SrLi<sub>4</sub>As<sub>2</sub> (R-3m, rhombohedral) was studied in GGA-PBE, where its magnetic moment equals 0.00 Bohr magnetons per atom. Within GGA-PBEsol, ZrO2 (P42/nmc) is found to have a CBM effective mass of 0.76 m_e. monoclinic MnLi<sub>2</sub>O<sub>3</sub> was studied in r²SCAN, where its current spin polarization along the optimal direction equals 0.0 %, its maximum altermagnetic spin splitting equals 0.00 eV and its average AM spin splitting equals 0.000 eV. Within HSE06, Sr3PbO4 (Pm-3m) is found to have a calculated direct band gap of 2.18 eV. Within rev-vdW-DF2, MoMgTe<sub>2</sub>Cl<sub>2</sub> (P3m1, trigonal) is found to have a ΔE<sub>f</sub> of -1.14 eV per atom. Cu<sub>2</sub>SrLiP<sub>2</sub> (P-3m1, trigonal) was studied in r²SCAN, where its calculated band gap E<sub>g</sub> equals 0.00 eV. Within r2SCAN+rVV10, As4TeSe5 (P-1) is found to have a density of 5.07 g/cm^3, a formation energy with respect to competing phases of -1 meV atom⁻¹ and a crystal binding energy relative to isolated atoms of 2.94 eV per atom. Experiment gives unstrained CdO (rocksalt, Fm-3m) a highest zone-centre phonon of 262 cm⁻¹ (infrared measurements). CdO (Fm-3m) (+0.75% biaxial strain in the (111) plane) was studied in SevenNet-0 (machine-learned potential) (remark: without LO-TO splitting), where its highest-frequency Γ mode without LO–TO splitting equals 234 cm-1.